Computed values

With HSE, we obtain for orthorhombic KCuSc2Te4 (space group #63) a volume of 28.7 Å³ per atom. With r2SCAN+rVV10, we obtain for orthorhombic AgTe5 (space group #63) a volume of 29.4 Å³ per atom. With GGA-PBEsol, we obtain for Ge2SnTe4 (space group C2/m) (-0.8% biaxial strain in the (001) plane) a volume of 28.7 Å³ per atom. Calculations on WMo2S6 (space group P-6m2) with r2SCAN+rVV10 yield a volume of 18.6 Å³ per atom. With GGA-PBEsol, we obtain for orthorhombic Ni2B (space group #71) (under an applied pressure of 4 GPa) a volume of 9.1 Å³ per atom. When Ni2B (I4/mcm) at ambient pressure is measured, the volume is 8.82 Å³/atom (diffraction). Calculations on monoclinic SrZrSi (space group #11) with r²SCAN yield a volume of 28.8 Å³ per atom. With r²SCAN, we obtain for cubic Hf4BP3 (space group #221) (under an applied pressure of 4.5 GPa) a volume of 16.5 Å³ per atom. Calculations on trigonal TaMoSi4C6 (space group #156) with r²SCAN yield a volume of 11.4 Å³ per atom.